| formula | space group | case | experimental value | method | remark | result |
|---|---|---|---|---|---|---|
| HoAs (100)/GaAs (100) | - | - | - | r²SCAN+rVV10 | - | shortest distance across 2.83 Å; interface dipole -0.82 eV |
| (11-20) ZnInPS surface | R3m, rhombohedral | 4.0 Å film | - | HISS | - | surface ionization energy 6.6 eV |
| CaAl4S7 | Pmn21 | Al on Ca's site | - | r²SCAN with HSE06 band edges | - | zero phonon line (electron capture at charge +1) 2.37 eV; relaxation energy (electron capture at charge +1) 1.18 eV; mean phonon energy (electron capture at charge +1) 28 meV; lower bound on the Huang Rhys factor (electron capture at charge +1) 41.8; classical barrier to nonradiative capture (electron capture at charge +1) 0.30 eV; emission peak if radiative (electron capture at charge +1) 1.19 eV |
| delafossite CuAlO2 | R-3m | +2% uniaxial strain along [0001] | unstrained CuAlO2 (R-3m): volume 10.04 Å³/atom (diffraction) | MS-PBEl | - | volume 10 Å³ per atom |
| Co3Si5 | R-3m, rhombohedral | - | - | r2SCAN meta-GGA | - | density 5.52 g/cm³; energy above competing phases 12 meV/atom; cohesive energy 5.10 eV/atom; states at Fermi level 0.19 per eV per atom |
| In2Al2STe3 | P3m1, trigonal | - | - | DFT-LDA | - | mean electron mass 0.12 electron masses |
| Cs3Ca2US6 | C2/m, monoclinic | - | - | r²SCAN+rVV10 | - | band centre from the valence band top (filled shells, S 3p) -1.70 eV |
| Han purple (BaCuSi2O6) | I4/mmm, tetragonal | - | - | TASK | - | largest spin moment on one atom 0.647 μB |
| Gd2Be2GeO7 | P-421m | - | - | r2SCAN meta-GGA | - | electrons per atom (filled shells, Ge 4p) 1.0; band centre from the valence band top (filled shells, Ge 4p) -4.30 eV; electrons per atom (filled shells, O 2p) 5.0; band centre from the valence band top (filled shells, O 2p) -2.11 eV |
| β1-Cu3Al | Fm-3m | - | - | r2SCAN meta-GGA | - | strongest Raman line 166 cm-1 |
| Y2Zn2Te | P-6m2 | - | - | r2SCAN meta-GGA | - | wavelength (dip in reflectance) 530 nm; reflectance (dip in reflectance) 24 % |
| half-Heusler TmNiSb | - | - | - | r2SCAN meta-GGA | - | electron Frohlich coupling 0.212; electron polaron binding 5.1 meV; hole Frohlich coupling 0.126; hole polaron binding 3.1 meV; hole polaron mass 0.32 m_e; mean longitudinal polar phonon 24 meV |
| BiFeSe | P21/c | - | - | r2SCAN meta-GGA | - | net moment 0.0 μB per atom |
| Ba2AgPtO6 | I4/m, tetragonal | - | - | r2SCAN meta-GGA | - | states at the Fermi level per eV per atom of its element (Ag 4d) 0.36; states at the Fermi level per eV per atom of its element (Ba 5d) 0.10; states at the Fermi level per eV per atom of its element (Pt 5d) 1.28; states at the Fermi level per eV per atom of its element (O 2p) 0.44 |
| zircon-type TbVO4 | - | - | - | r2SCAN meta-GGA | 4f levels left out | energy above hull 0.0 meV/atom; density 5.64 g/cm³ |
| FePt | I41/amd, tetragonal | - | - | r2SCAN meta-GGA | - | field gradient Vzz (Fe) -1.25 ×10²¹ V/m²; field gradient's asymmetry (Fe) 0.00 |
| CaSnI4 | C2/m, monoclinic | - | - | r²SCAN+rVV10 | - | mean phonon frequency (Ca) 162 cm-1; mean phonon frequency (Sn) 80 cm-1; mean phonon frequency (I) 70 cm-1 |
| NbW3Fe8 | P3m1, trigonal | - | - | r2SCAN meta-GGA | - | mean Bader basin volume (Nb) 13.8 Å³; mean Bader basin volume (W) 17.0 Å³; mean Bader basin volume (Fe) 11.6 Å³ |
| Ba2Ag2SeTeF2 | P4mm | - | - | HSE06 hybrid DFT | - | volume 24 Å³ per atom |
| Sc3GaO6 | Cmc21, orthorhombic | at 12 GPa | - | PBEsol0 | - | calculated smallest direct gap 6.674 eV |
| Cr2TiSe4 | C2/m, monoclinic | - | - | r2SCAN meta-GGA | - | quadrupole coupling size (Ti) 15.7 MHz; highest NQR line (Ti) 3.09 MHz |
| C | Fd-3m | O on C's site next to O on C's site | - | HSE06 hybrid DFT | - | transition level above valence band (-1/-2) 4.92 eV; transition level below conduction band (-1/-2) 0.39 eV |
| C23H29O4P | P1, triclinic | - | - | r²SCAN+rVV10 | - | electron mass (at 14° from b) 8.4 m_e; electron mass (at 14° from the normal to the bc plane) 12 m_e |
| ilmenite-type NaMnCl3 | - | -1.5% biaxial strain in the (11-20) plane | unstrained NaMnCl3 (R-3): volume 23.36 Å³/atom (diffraction) | r2SCAN meta-GGA | - | volume 23 Å³ per atom |
| Sr2Mg3AlSn4 | P-4m2 | - | - | r2SCAN meta-GGA | - | volume 28 Å³ per atom |
| Tb2FeGa6 | Fm-3m, cubic | - | - | r2SCAN meta-GGA | - | bulk modulus 88 GPa |
| CaCo2Zn9 | I41/amd, tetragonal | - | - | r²SCAN + spin-orbit coupling | - | orbital moments (spins along c, Co) 0.086 μB; orbital moments (spins along a, Co) 0.088 μB |
| HfZrS6 | Pm, monoclinic | - | - | r²SCAN+rVV10 | - | vibrational free energy (50 K) 43 meV/atom; vibrational free energy (100 K) 41 meV/atom; vibrational free energy (200 K) 27 meV/atom; vibrational free energy (298 K) 4 meV/atom; vibrational free energy (600 K) -108 meV/atom; vibrational free energy (1000 K) -316 meV/atom |
| Sr3Fe2ScO9 | P-3m1, trigonal | - | - | r²SCAN+U | - | field gradient Vzz (Fe) 0.58 ×10²¹ V/m²; field gradient's asymmetry (Fe) 0.00; field gradient Vzz (Sc) -0.46 ×10²¹ V/m²; field gradient's asymmetry (Sc) 0.00; quadrupole coupling size (Sc) 2.46 MHz; highest NQR line (Sc) 0.527 MHz |
| o-LuFeO3 | - | - | - | r²SCAN+U | - | mean on site force constant (Lu) 226 N/m; mean on site force constant (Fe) 257 N/m; mean on site force constant (O) 187 N/m |
| MgSi2B12 | Pnma, orthorhombic | N-on-Si substitution, site 4c at 0.08 0.25 0.87, in the growth that favours it most | - | r²SCAN with HSE06 band edges | - | formation energy with Fermi level in mid gap 4.23 eV |
| ZnGaAlSe4 | I-4 | at 300 K | - | r2SCAN meta-GGA | - | cubic forces at classical thermal displacements percent of harmonic 18; four phonon percent of heat carrying phonons scattering 7; tunnelling percent of conductivity 1 |